Crystal  Space group  Case  measured  Functional  Remark  Result
rhombohedral Ti$_{3}$AlC  R-3m  point defect $\mathrm{Mo_{Al}}$, 1-in-7 replacement  -  r2SCAN+rVV10  -  N(E) within ~0.4 eV of E$_{F}$ 0.562 states/eV per atom
orthorhombic Ca$_{5}$Ge$_{2}$P$_{6}$  Pbam  -  -  DFT (r2SCAN)  -  G-modulus 34.1 GPa; Young's modulus 85.0 GPa; Poisson's coefficient ν 0.25; density 3.03 g/cm3; bulk modulus −V(∂P/∂V) 55.7 GPa; universal elastic anisotropy index 0.58
GaP(110) covered by Rh(110)  -  -  -  r2SCAN+rVV10  -  minimum distance across the interface d$_{min}$ 2.15 Å; interface dipole Δ -0.264 eV
triclinic HgNiPaSe$_{3}$  P-1  -  -  hybrid DFT (HSE06)  -  maximum absolute local magnetic moment on Ni (atomic-sphere integration) 0.95 Bohr magnetons
trigonal Y$_{6}$ZnGe$_{2}$S$_{14}$  P3  -  -  r2SCAN + spin-orbit coupling  -  VB spin splitting 32 meV; conduction band spin-splitting energy 2 meV
tetragonal SrGaAlS$_{4}$  P4/nbm  point defect $\mathrm{Ga_{Al}}$  -  r2SCAN with HSE06 band edges  -  (1+/0) donor level above the valence band 0.10 eV; (1+/0) donor level below the conduction band 3.64 eV
monoclinic SbP$_{5}$  Cm  -  -  hybrid DFT (HSE06)  -  theoretical direct band gap 1.27 eV; bandgap calculated with spin–orbit coupling (SOC) 1.03 eV; theoretical SOC-corrected minimum direct gap 1.26 eV
orthorhombic Cd$_{4}$Te$_{3}$S  Pmm2  point defect $\mathrm{N_{S}}$  -  r2SCAN+rVV10 with HSE06 band edges  -  (0/1-) acceptor level above the valence band 0.04 eV; (0/1-) acceptor level below the conduction band 1.31 eV
melt-quenched amorphous Al$_{40}$O$_{60}$  -  point defect $\mathrm{Y_{Al}}$  -  hybrid DFT (HSE06)  this method missed its lab check; a learned potential made the glass; only 3 of 6 sites gave a value  1σ site-to-site variation in the vertical trap level above E$_{V}$, charge state change -1 to 0 0.78 eV
orthorhombic ZrGaAl  Pmma  -  -  HISS  -  volume per atom 18 Å³/atom
Lu3ScS3O4  Amm2  -  -  optB86b-vdW  doubtful: it includes the strain energy of another functional's geometry  formation energy referenced to the Amm2 phases of Lu$_{4}$S$_{3}$O$_{4}$ and Sc$_{4}$S$_{3}$O$_{4}$ -4.652 meV per atom
CsHf12Te4Se4  P4mm  (001) surface  -  r2SCAN+rVV10  -  surface energy σ 0.2 J/m^2
tetragonal LaCuAl$_{6}$  P4/mmm  -  -  DFT-LDA  -  volume per atom 19 Å³/atom
ZnTe(110) covered by Cr$_{2}$AlC(0001)  -  -  -  r2SCAN+rVV10  this method failed a lab check: work of separation  interface separation energy 2.25 J/m^2
RhGa$_{1-x}$Mg$_{x}$ (x = 0.5)  Pm-3m  random mixed crystal  -  DFT (r2SCAN)  -  volume per atom 14 Å³/atom
rhombohedral Ba$_{6}$Co$_{2}$ON$_{6}$  R-3  -  -  DFT (r2SCAN)  -  N_5d(E$_{F}$) of Ba in states/(eV·Ba atom) 0.13; N_3d(E$_{F}$) of Co in states/(eV·Co atom) 0.58; N_2p(E$_{F}$) of O in states/(eV·O atom) 0.047; N_2p(E$_{F}$) of N in states/(eV·N atom) 0.38
monoclinic Tl$_{2}$CS$_{3}$  C2/c  CB electrons  -  r2SCAN + spin-orbit coupling  -  Seebeck coefficient (1e+18 cm⁻³ doping, 900 K) -722 μV K⁻¹; Seebeck coefficient (1e+19 cm⁻³ doping, 900 K) -525 μV K⁻¹; Seebeck coefficient (1e+20 cm⁻³ doping, 900 K) -328 μV K⁻¹; Seebeck coefficient (1e+21 cm⁻³ doping, 900 K) -140 μV K⁻¹
La2CrO6  C2/c  holes  -  r2SCAN + spin-orbit coupling  -  Seebeck coefficient (1e+18 cm⁻³ doping, 900 K) 855 μV K⁻¹; Seebeck coefficient (1e+19 cm⁻³ doping, 900 K) 657 μV K⁻¹; Seebeck coefficient (1e+20 cm⁻³ doping, 900 K) 458 μV K⁻¹; Seebeck coefficient (1e+21 cm⁻³ doping, 900 K) 259 μV K⁻¹
tetragonal ScMnSi  P4/nmm  -  -  DFT (r2SCAN)  -  ⟨q$_{Bader}$⟩(Sc) 1.50 e; ⟨q$_{Bader}$⟩(Mn) 0.22 e; ⟨q$_{Bader}$⟩(Si) -1.72 e
trigonal AlPSiS  P3m1  2D form, 2 monolayers  -  r2SCAN+D3(BJ)-ATM  -  hole effective mass m$_{h}$* harmonically averaged over directions 3.473 m₀
HfZrO$_{4}$  Pc  $\mathrm{Si_{Hf}}$–$\mathrm{V_{Zr}}$, long-range-ordered alloy  -  DFT (r2SCAN)  Si_Hf–v_Zr can rearrange into a lower defect  metastable (2-/3-) triple acceptor level above the valence band 0.38 eV
trigonal CoGeIrO$_{6}$  P-31c  -  -  r2SCAN+U  -  m$_{e}$* in the ab plane 1.2 m₀; c-axis electron effective mass 14 m₀
LaCo4Ga  P-6m2  Zn substituting for Ga, 1 in 6  -  hybrid DFT (HSE06)  doubtful: the cells may be in different spin or electronic states, so their differences needn't come from the stated change  N(E) within ~0.4 eV of E$_{F}$ 0.405 states/eV per atom; spin polarization near E$_{F}$ -29.51 %; net magnetic moment of the simulation cell (spin only) 36.56 Bohr magnetons; maximum local spin moment 1.924 Bohr magnetons
Ag2FeSnSe4  I-4  (102) surface  -  DFT (r2SCAN)  -  surface energy σ 0.4 J/m^2
cubic HfGe  Fm-3m  -  -  DFT (PBEsol)  doubtful: two programs disagree under PBEsol  λ 0.242
GeSiSe3  C2/m  F on Se's site, site 4i at 0.31 0 0.12  -  r2SCAN+rVV10 with HSE06 band edges  -  0–0 transition energy for electron capture starting from charge state 0 0.83 eV; Franck–Condon shift for electron capture at charge 0 0.39 eV; mean phonon energy of the q → q − 1 electron-capture transition with q = 0 17 meV; Huang–Rhys factor S (lower bound, electron capture, q = 0) 23.2; classical NMP barrier (e⁻ capture, initial charge state 0) 0.12 eV; peak photon energy emitted if electron capture by the 0 charge state is radiative 0.43 eV
orthorhombic HgCd$_{3}$Se$_{4}$  Pmn2$_{1}$  -  -  r2SCAN+rVV10 with HSE06 band edges  -  n-type pinning energy below the conduction band minimum -0.54 eV
beta-SrCN$_{2}$  -  -  volume 17.12 Å³/atom (293 K, diffraction)  revPBE+D3  -  volume per atom 18 Å³/atom
tetragonal Cu$_{2}$CdI$_{4}$  P-42m  -  -  DFT (PBEsol)  -  Θ$_{D}$ (elastic) 144.3 K
trigonal SrCl$_{2}$·6H$_{2}$O  P321  hole carriers  -  HSE06 + spin-orbit coupling  -  Seebeck coefficient (1e+18 cm⁻³ doping, 300 K) 695 μV K⁻¹; Seebeck coefficient (1e+19 cm⁻³ doping, 300 K) 497 μV K⁻¹; Seebeck coefficient (1e+20 cm⁻³ doping, 300 K) 301 μV K⁻¹; Seebeck coefficient (1e+21 cm⁻³ doping, 300 K) 122 μV K⁻¹
trigonal CaInAlF$_{6}$  P312  -  -  DFT (r2SCAN)  -  elastic stiffness C11 71.6 GPa; elastic stiffness C12 56.4 GPa; elastic stiffness C13 22.5 GPa; elastic stiffness C33 30.1 GPa; elastic stiffness C44 9.2 GPa; elastic stiffness C15 3.2 GPa
trigonal NaCuCdF$_{6}$  P-31c  -  -  DFT (r2SCAN)  -  N$_{V}$ (300 K) 1.4e+21 per cm³; valence-band separation E$_{v1}$ − E$_{v2}$ within the VBM spin channel 0.00 eV; energy separation between the spin-up and spin-down valence-band maxima 0.22 eV